DFT results

moganite (SiO2) (space group C2/c) was studied in r²SCAN, where its hole effective mass at 25° from the normal to the ab plane equals 3.3 mₑ, its hole effective mass at 25° from the a axis equals 8.2 mₑ and its mh* (∥ b) equals 8.9 mₑ.

TmSCl (space group Pmmn) was studied in r²SCAN+rVV10, where its size of the Cl NMR quadrupolar coupling CQ equals 7.70 MHz and its max. NQR freq. (Cl) equals 4.10 MHz.

Within r²SCAN, the NbRh(101) surface (space group Pmma) (top layer Rh, then Nb) is found to have a surface energy σ of 2.7 J m⁻².

Within r²SCAN, Sr2ZrOsO6 (space group C2/m) is found to have a Curie temperature TC of 369 K, a magnetic transition temperature (MFA) of 471 K, a Curie-Weiss temperature θCW of 471 K and a magnon bandwidth W of 170 meV.

Within r²SCAN+rVV10 with HSE06 band edges, Ga2AsP(100) [zincblende (110)] covered by CoAl(110) (remark: this method failed a lab check: a barrier's change between two metals on one substrate) is found to have an Ec − EF at the interface of 0.603 eV and an EF − Ev at the interface of 1.16 eV.

AuCuAl (space group Ama2) was studied in GGA-PBEsol, where its lowest Γ-point phonon frequency excluding acoustic modes (imaginary reported as negative) equals 59.53 1/cm, its electron-phonon coupling strength λ equals 0.314 and its electron mean free path at room temperature equals 14.44 nm.

Within r²SCAN+U, CeCmV2O8 (space group I-4m2) is found to have a VB effective density of states at room temperature of 1.6e+21 cm⁻³ and a splitting between the top valence band and the next same-spin band of 2.34 eV.

Within r²SCAN, CaPbCdO2Cl2 (space group Cm) is found to have a calculated minimum direct band gap of 3.46 eV and a calculated Eg (with SOC) of 3.17 eV.

AgSe4 (space group P21/c) was studied in r²SCAN+rVV10, where its bare Drude plasma energy equals 2.82 eV, its minimum Drude plasma frequency over polarization directions equals 1.84 eV, its lowest plasmon energy equals 3.45 eV, its energy width of the transparent range above the plasmon equals 0.00 eV, its LSPR quality factor −ε′/ε″ (λ = 633 nm) equals 0.24 and its solar absorptance at zero transmittance equals 47 %.

A N dopant on a S site (N_{S}) in kesterite Ag2ZnGeS4 was studied in DD-RSH-CAM, where its charge-state transition level (-/0) referenced to the VBM equals 0.99 eV and its charge-state transition level (-/0) under the CBM equals 1.68 eV.

Within r²SCAN, Pt2InGe (space group Pbcm) is found to have a color coordinate L* of 78, a CIELAB a* of 2, a b* (CIELAB color) of 1 and a CIELAB chroma of 2.

Within HSE, ZnInSn (space group F-43m) is found to have a calculated electronic band gap of 0.0 eV.

MnO2 (space group Fd-3m) was studied in r²SCAN+U, where its Mn local moment equals 2.70 μ_B and its O local moment equals -0.04 μ_B. In experiments on MnO2 (rutile, P42/mnm), the ordered moment is 2.34 μB (for Mn, neutron scattering).

K2HgTe2 (space group Ibam) was studied in r²SCAN+rVV10, where its calculated electronic band gap equals 1.3 eV.

Within r²SCAN, MoB3 (space group R-3m) (+1.6% isotropic strain within the (0001) plane) is found to have a lattice parameter along the a axis of 5.289 Å, a lattice parameter c of 9.245 Å, a crystal density of 5.710 g/cm^3, a mean nearest-neighbour distance of 1.895 Å, a shortest B nearest-neighbour distance of 1.748 Å and a maximum first-shell B–neighbour separation r_max of 1.771 Å.

Within GGA-PBEsol, TiSiO4 (space group Pnc2) is found to have a CBM effective mass of 2.28 mₑ.

Ti5ZnIn2 (space group I4/mmm) was studied in r²SCAN, where its plasma frequency equals 2.66 eV, its rms electron group velocity at EF equals 2.25 ×10⁵ m/s, its electrical resistivity times electron MFP equals 19.2 ×10⁻¹⁶ Ω m², its lowest free-carrier plasma energy equals 1.57 eV, its largest principal value of ωp equals 3.07 eV and its product of resistivity and electron mean free path along the most favourable axis equals 15.2 ×10⁻¹⁶ Ω m².

Within r²SCAN+rVV10, Na2(HPO3F)2·5H2O (space group C2/c) is found to have a K0 of 24 GPa.

Within HSE, NaSn2VBr8 (space group P2/m) is found to have a largest absolute integrated magnetization in any V atomic sphere of 1.84 μ_B.

BaTa2O6 (space group Pmma) was studied in HSE, where its calculated minimum direct band gap equals 4.65 eV, its calculated Eg (with SOC) equals 4.03 eV and its calculated smallest direct gap including spin–orbit coupling (SOC) equals 4.59 eV. Experiment gives BaTa2O6 (orthorhombic) a band gap of 4.1 eV. Experiment gives BaTa2O6 (tetragonal, P4/mbm) a band gap of 3.8 eV.

Within r²SCAN+rVV10, ordered Ba0.5Sr0.5Te (space group R-3m) (600 K) is found to have a 3rd-order/2nd-order force ratio in percent for thermal displacements with classical statistics of 29, a percentage contribution of four-phonon processes to the scattering of heat-carrying phonons of 24 and a percentage of lattice thermal conductivity from wave-like tunnelling of 4.

Within optPBE-vdW, Cd2Zn2SSe3 (space group R3m) is found to have a lowest Γ-point phonon frequency excluding acoustic modes (imaginary reported as negative) of 26.49 1/cm.

Within r²SCAN+D4, La4FeSb2S10 (space group Pbcm) is found to have a calculated electronic band gap of 0.3 eV. When La4FeSb2S10 (phase not stated) is measured, the optical gap is 1.0 eV.

Within r²SCAN+rVV10, K2SnI2Cl2 (space group C2/m) is found to have an E_hull of 45 meV/atom, a cohesive energy per atom of 3.04 eV atom⁻¹, a crystal density of 3.34 g/cm^3 and an energy of formation including the spin-orbit interaction of -1.476 eV atom⁻¹.

Within r²SCAN, Mn4FeGe3 (space group P-31m) is found to have a K0 of 108 GPa.

Within r²SCAN, the Y3PdPt2In3(10-10) surface (space group P-62m) (top layer YPdIn, then In) is found to have a vacuum work function of 3.8 eV.

Within r²SCAN, Y3RuGa3Sn2 (space group P-62m) is found to have an EFG tensor eigenvalue Vzz for Y of 2.29 ×10²¹ V/m², an electric field gradient asymmetry η at the yttrium nucleus of 0.24, an EFG tensor eigenvalue Vzz for Ru of 2.04 ×10²¹ V/m², an electric field gradient asymmetry η at the ruthenium nucleus of 0.00, a size of the Ru NMR quadrupolar coupling CQ of 22.7 MHz and a max. NQR freq. (Ru) of 6.82 MHz.

PdTe2 (space group P-3m1) (+1% uniaxial strain along [11-20]) was studied in r²SCAN, where its average strain perpendicular to the loading direction equals -0.359 %.

Within r²SCAN, Zr2Pt2AlSb (space group I-42d) (300 K) is found to have a median mean free path of heat-carrying phonons of 100 nm, a median heat-carrier speed of 2.5 km s⁻¹ and a median lifetime of heat-carrying phonons of 35 ps.

Sc2NbC2 (space group R-3m) was studied in r²SCAN, where its plasma frequency equals 3.79 eV, its rms electron group velocity at EF equals 4.73 ×10⁵ m/s, its electrical resistivity times electron MFP equals 17.0 ×10⁻¹⁶ Ω m², its lowest free-carrier plasma energy equals 2.05 eV, its largest principal value of ωp equals 4.41 eV and its product of resistivity and electron mean free path along the most favourable axis equals 12.7 ×10⁻¹⁶ Ω m².

Within r²SCAN, BaSrSc6Ta2Os6Sb2 (space group P4mm) is found to have a shear modulus G of 52 GPa and a Young's modulus (Y) of 128 GPa.

Within GW (G0W0 from r²SCAN), the NaLiTe(100) surface (space group P4/nmm) (6.7 Å thick) is found to have a calculated electronic band gap of 3.8 eV.